First-principles data

With r2SCAN, we obtain for cesium copper fluoride (CsCuF4) [I4/mcm, no. 140] a density ρ of 3.84 g/cm³ and a crystal binding energy relative to isolated atoms of 3.49 eV per atom. Calculations on Heusler ScNi2Sn [Fm-3m, no. 225] with PBEsol yield a density ρ of 7.920 g/cm³, an avg. NN distance r_NN of 2.675 angstrom, a lattice parameter a of 6.177 angstrom and a mean Ni-site bond distance (CN = 8) of 2.675 angstrom. In experiments on ScNi2Sn (Fm-3m), a = 6.228 Å (diffraction). With r2SCAN, we obtain for sodium barium oxide (Na10Ba2O7) [Cm, no. 8] a density ρ of 3.29 g/cm³, an energy above the lowest-energy combination of other phases of 48 meV/atom and a crystal binding energy relative to isolated atoms of 3.43 eV per atom. With r2SCAN, we obtain for YHfSi [P4/nmm] a density ρ of 7.29 g/cm³, an energy above the lowest-energy combination of other phases of 67 meV/atom, a crystal binding energy relative to isolated atoms of 5.73 eV per atom and a total DOS at the Fermi energy of 0.69 per eV per atom.